| crystal | space group | system | theory | calculated energy gap [eV] | measured |
|---|---|---|---|---|---|
| CuRhO2 | R-3m | on the lattice of CuAlO2 | PBEsol | 0.79 | unstrained CuRhO2 (3-layer polytype, R-3m): band gap = 1.9 eV (powder, absorption edge in diffuse reflectance) |
| ZnYLiPo₃ | Cmc2₁, orthorhombic | - | HSE06 | 1.41 | - |
| zinc-blende CdTe | F-43m | - | GW (G0W0 from PBEsol) | 1.34 | band gap = 1.45 eV (bulk) |
| VHfCa₂O₆ | P4/mmm, tetragonal | in the Ca₂TiVO₆ lattice | HSE06 | 0.00 | - |
| GaScYN₃ | P3m1, trigonal | - | GW (G0W0 from PBE) | 1.53 | - |
| ZnBeSe₂ | R3m, rhombohedral | +1.5% equibiaxial strain in (0001) | HSE06@PBE | 3.35 | - |
| MoB | P6̄m2, hexagonal | - | PBE | 0.00 | MoB (β, Cmcm): band gap = 0 eV (metallic, no gap) |
| Pb4SSeTe2 | R3m | +3% biaxial strain in the (0001) plane | mBJ | 0.63 | - |